[DFT (r2SCAN)] Ti3N4 (space group C2/m): volume = 12.0 Å³/atom
[hybrid DFT (HSE06)] ZrAuPb (space group No. 187): volume = 21.7 Å³/atom
[DFT (r2SCAN)] Ti4GeN2 (space group No. 63), +3% uniaxial deformation along [100]: volume = 12.5 Å³/atom
[DFT (r2SCAN)] MgLaPd2Ga (space group No. 119): volume = 20.4 Å³/atom
[DFT (r2SCAN)] Sr3BiO5 (space group No. 11): volume = 17.2 Å³/atom
[AM05] Ba4Hf3TiO12 (space group Amm2): volume = 14.0 Å³/atom
[DFT (r2SCAN)] LaRhAl4Si2 (space group No. 123): volume = 18.1 Å³/atom
[DFT (r2SCAN)] ordered BaMg0.5Cd1.5Sb2 (space group No. 21): volume = 31.1 Å³/atom
[r²SCAN+U] Mg2Ni3O8 (space group No. 186): volume = 9.7 Å³/atom
[DFT (r2SCAN)] Ga(IO3)3 (space group P63): volume = 14.7 Å³/atom; vs experimental value: volume = 14.56 Å³/atom (290 K, diffraction)
[r²SCAN+rVV10] TiTeS (space group No. 166): volume = 23.7 Å³/atom
[hybrid DFT (HSE06)] As2O5 (space group C2/c): volume = 12.3 Å³/atom; vs experimental value: As2O5 (P212121): volume = 12.07 Å³/atom (diffraction)
[DFT (r2SCAN)] ordered Ba0.5Sr0.5HfN2 (space group No. 129): volume = 17.3 Å³/atom
[DFT (r2SCAN)] Nb2IrPt5 (space group I4/mmm): volume = 15.5 Å³/atom
[DFT-PBEsol] YCu (space group No. 221): volume = 20.1 Å³/atom
[DFT (LDA)] molybdenum hexafluoride (space group No. 229), under 6 GPa: volume = 14.1 Å³/atom; vs experimental value: MoF6 (Pnma) at ambient pressure: volume = 14.84 Å³/atom (diffraction)
[HISS] Zr2Fe2Al (space group No. 12): volume = 15.9 Å³/atom
[DFT (r2SCAN)] Ba2PbPuO6 (space group No. 225): volume = 16.4 Å³/atom
[r²SCAN+rVV10] SnMo3SiN5 (space group No. 147): volume = 13.0 Å³/atom
[EAM (force field)] Cu2Ag4Au2Al (space group No. 8): volume = 15.9 Å³/atom
[DFT-PBEsol] LaPt2Pb2 (space group No. 129): volume = 24.0 Å³/atom
[DFT (r2SCAN)] ordered AgAuSe0.75S0.25 (space group No. 8): volume = 24.5 Å³/atom
[r²SCAN+rVV10] strontium cyanamide (space group No. 62): volume = 16.8 Å³/atom; vs experimental value: SrCN2 (R-3m): volume = 17.12 Å³/atom (293 K, diffraction)
[r²SCAN+rVV10] C34H24N6O10Zn2 (space group No. 2): volume = 9.8 Å³/atom